Computed values

Formula, Space group, System, Method, Remark, Result, lab value
perovskite potassium magnesium fluoride, #221, -, r2SCAN+rVV10, -, ε(0) 6.0, "static permittivity 5.39 (single crystal, infrared reflectivity at room temperature)"
rhombohedral BiSrF6, #166, -, r2SCAN+rVV10, -, enthalpy of formation -2.93 eV/atom, -
CdSnAsP, I212121, -, HSE, doubtful: it includes the strain energy of another functional's geometry, energy relative to the composition-weighted average of CdSnAs2 and CdSnP2 in their P-4m2 forms 2.273 meV/atom, -
RhTaO4, P2/c, -, r²SCAN, -, enthalpy of formation -2.16 eV/atom, -
Sr2CuAu3Sn4, P-4m2, -, r²SCAN, -, n(Cu 3d) per atom summed over filled states 9.8; EF-referenced center of mass of the occupied Cu 3d partial DOS -2.90 eV; n(Au 5d) per atom summed over filled states 9.7; EF-referenced center of mass of the occupied Au 5d partial DOS -5.07 eV; n(Sn 5s) per atom summed over filled states 1.6; EF-referenced center of mass of the occupied Sn 5s partial DOS -7.39 eV, -
Ti2PtAl3, Cmmm, (131) surface, r²SCAN, -, surface energy per unit area 1.78 J/m2, -
orthorhombic CdCu2SiSe2Te2, #42, -, PET-OMAD-S (machine-learned potential), -, lowest optical phonon frequency at Γ (imaginary shown as negative) 39.47 cm-1; average lattice thermal conductivity at room temperature 3.087 W/m-K; average κL at room temperature (isotopically pure) 3.129 W/m-K, -
monoclinic Ga3AsTe2Se, #8, Bi dopant on a Te site (Bi_Te), "the study of a defect (r2SCAN+rVV10, against HSE06's band edges)", -, "E_form (mid-gap Fermi level, growth conditions favoring the defect) 1.46 eV", -
monoclinic AgCa2O3, #12, -, r2SCAN shifted to the HSE06 gap, -, high-frequency dielectric constant 13.9; optical birefringence (λ → ∞) 3.802; birefringence (λ = 589 nm) 1.815; direct absorption onset at α = 1 μm⁻¹ 1.53 eV; theoretical absorption onset relative to the band gap 0.14 eV, -
orthorhombic LaRbF4, #62, temperature: 300 K, r²SCAN, -, size of cubic forces relative to harmonic forces in per cent for classical thermal motion 20; percent of heat-carrying phonon scattering due to four-phonon processes 7; tunnelling contribution as a percentage of thermal conductivity 15, -
trigonal SnMnSrBr6, #163, -, r2SCAN+U+rVV10, -, in-plane (ab) electron effective mass 0.81 m_0; electron effective mass me* along the c direction 0.58 m_0, -
Au5In, C2/m, -, r²SCAN, -, free-carrier plasma frequency 8.13 eV; r.m.s. Fermi speed 12.7 ×10⁵ m/s; product of electrical resistivity ρ and carrier mean free path λ 9.66 ×10⁻¹⁶ Ω m²; plasma frequency along the direction where it is lowest 8.06 eV; highest plasma frequency ωp in any direction 8.24 eV; product of resistivity and electron mean free path along the most favourable axis 9.35 ×10⁻¹⁶ Ω m², -
ω-iron, -, -, r²SCAN, -, imaginary part of the dielectric constant due to interband transitions at 0.5 eV 29; imaginary part of the dielectric constant due to interband transitions at 0.75 eV 30; imaginary part of the dielectric constant due to interband transitions at 1 eV 17; imaginary part of the dielectric constant due to interband transitions at 1.25 eV 15; imaginary part of the dielectric constant due to interband transitions at 1.5 eV 15; imaginary part of the dielectric constant due to interband transitions at 2 eV 21, -
tetragonal Ru2HfSc2La2Ba2As2O8, #139, -, anisotropic Eliashberg theory in r2SCAN, -, Tc within anisotropic Migdal-Eliashberg theory at the r2SCAN level 3.3 K, -
Li on an O-terminated diamond(001) substrate, -, -, r2SCAN with HSE06 band edges, this method failed its lab check, Schottky barrier height for electrons 4.79 eV; Schottky barrier height for holes 0.51 eV, -
tetragonal TlMnAs, #129, -, r²SCAN, -, bulk modulus K 26 GPa, -
tetragonal AuWTiHf, #129, -, "r2SCAN, quasi-harmonic to first order", -, direction-averaged linear expansion coefficient αL(300 K) computed with the r2SCAN functional 8.6 10⁻⁶/K; linear thermal expansivity α averaged from 300 K to 1000 K using the r2SCAN meta-GGA 8.9 10⁻⁶/K; average Grüneisen parameter at room temperature (r2SCAN) 1.85; (∂P/∂T)_V at room temperature (r2SCAN) 4.24 MPa/K; r2SCAN a-axis CTE at room temperature 5.0 10⁻⁶/K; r2SCAN b-axis CTE at room temperature 5.0 10⁻⁶/K, -
monoclinic Hf3Sr2S8, #12, -, r2SCAN+rVV10, -, F_vib including zero-point energy at 50 K 35 meV/atom; F_vib including zero-point energy at 100 K 31 meV/atom; F_vib including zero-point energy at 200 K 13 meV/atom; F_vib including zero-point energy at 298 K -15 meV/atom; F_vib including zero-point energy at 600 K -144 meV/atom; F_vib including zero-point energy at 1000 K -374 meV/atom, -
cubic strontium fluoride, #225, free carriers (electrons), HSE06 + spin-orbit coupling, -, S at carrier concentration 1e+18 cm⁻³ and T = 300 K -409 uV/K; S at carrier concentration 1e+19 cm⁻³ and T = 300 K -218 uV/K; S at carrier concentration 1e+20 cm⁻³ and T = 300 K -71 uV/K, -
EuCl2, Pnma, -, HSE, -, theoretical direct gap Eg^dir 3.40 eV, -
tetragonal Ag2CuY3, #123, -, r²SCAN, -, spectral extent of optical hyperbolicity 0.00 eV; mean imaginary dielectric constant ε₂ due to interband transitions at wavelengths of 800 to 2500 nm 30, -
tetragonal CuTiSc2, #123, -, r²SCAN, -, avg. Bader vol. (Sc) 13.3 Å³; avg. Bader vol. (Ti) 26.4 Å³; avg. Bader vol. (Cu) 23.6 Å³, -
tetragonal ZnBa2Ge2O7, #113, Ni dopant on a Zn site (Ni_Zn), r2SCAN with HSE06 band edges, -, "E_ZPL (electron capture, initial charge +1) 3.01 eV; Franck–Condon relaxation energy on electron trapping by the +1 charge state 1.04 eV; mean phonon energy ħω for electron capture at q = +1 75 meV; lower bound to the Huang-Rhys S factor for electron capture at a centre in charge state +1 13.8; classical NMP barrier (e⁻ capture, initial charge state +1) 0.93 eV; peak emission energy Eem for electron capture at charge +1 (if radiative) 1.97 eV", -
trigonal AlInPt4Sc2, #164, -, r²SCAN, -, volume-normalized absorption cross section of a small nanosphere in water (400–700 nm) 16 μm²/μm³; volume-normalized absorption cross section of a small nanosphere in water (700–1350 nm) 6.9 μm²/μm³, -
cubic Ga3Er, #221, -, r²SCAN, -, free-carrier plasma frequency 7.35 eV; r.m.s. Fermi speed 9.52 ×10⁵ m/s; product of electrical resistivity ρ and carrier mean free path λ 9.38 ×10⁻¹⁶ Ω m², -
hexagonal manganese diboride, #191, uniaxial [0001] strain of -1.2%, GGA-PBEsol, -, uniaxial stress (tension positive) -3.720 GPa, -
orthorhombic AuPtIrHf, #47, -, r²SCAN, without LO-TO splitting, highest phonon wavenumber at q = 0 (without LO–TO splitting) 169 cm-1, -
SnGeTe2, R3m, -, r2SCAN+rVV10 shifted to the HSE06 gap, -, theoretical absorption onset relative to the band gap 1.05 eV; direct absorption onset at α = 10 μm⁻¹ 1.38 eV; 589 nm absorption coefficient due to k-conserving transitions 35 per μm; theoretical maximum power conversion efficiency of a 0.5 μm thick solar cell from direct absorption 1.7 %, -
P-421m BaTe3(001) on I-42m Cu2WS4(001), -, -, r2SCAN+rVV10 with HSE06 band edges, -, barrier height for holes going from BaTe3 to Cu2WS4 0.12 eV; barrier height for electrons going from Cu2WS4 to BaTe3 -0.80 eV, -
cubic KMgF3(110) on a hexagonal InGaO3(11-20) substrate, -, -, r2SCAN+rVV10 with HSE06 band edges, -, barrier height for holes going from KMgF3 to InGaO3 -2.24 eV; barrier height for electrons going from InGaO3 to KMgF3 4.26 eV, -
tetragonal ZnIrNi, #107, -, r²SCAN, -, real relative permittivity (n² − k²) at 633 nm -8.4; dielectric loss factor ε″ at 633 nm wavelength 34, -
zinc rhodium oxide spinel, -, -, PET-MAD-S 1.6 (machine-learned potential), -, mean atomic volume 11.0 Å³/atom, volume 11.12 Å³/atom (diffraction)